Computed values

| Formula | Space group | System | Functional | Volume per atom [Å³/atom] | experimental value |
|---|---|---|---|---|---|
| Hg2SiGePAs3 | P1, No. 1 | - | r²SCAN | 23.9 | - |
| AgCuPtS2 | P21/c | - | r²SCAN+rVV10 | 17.2 | - |
| Ca2Ir2GaGe3 | Cm, No. 8 | - | r²SCAN | 18.9 | - |
| Zn2CrWN4 | P3m1, No. 156 | 2/2 SL | PET-OMat-S (machine-learned potential) | 10.1 | - |
| ordered Y2Se0.5Te2.5 | C2/m, No. 12 | (010)-plane biaxial strain: +1.2% | HSE | 34.6 | - |
| MnB4 | P2_1/c, No. 14 | - | DFT-LDA | 6.9 | MnB4 (C2/m): volume = 7.33 Å³/atom (diffraction) |
| Li5Ni3Mn2O10 | P-1, No. 2 | - | r²SCAN+U | 8.5 | - |
| AgCd2AlSe4 | Cm, No. 8 | uniaxially strained by +1.5% along [100] | r²SCAN | 26.9 | - |
| NaSr2AsO | P4/mmm | - | r²SCAN | 22.8 | - |
| Na3U3NpN8 | R-3m, No. 166 | - | r²SCAN | 15.9 | - |
| alpha-Li3N | - | - | r²SCAN | 11.0 | volume = 11.36 Å³/atom (diffraction) |
| K2CdGe | Cmcm, No. 63 | - | SCAN+rVV10 | 32.7 | - |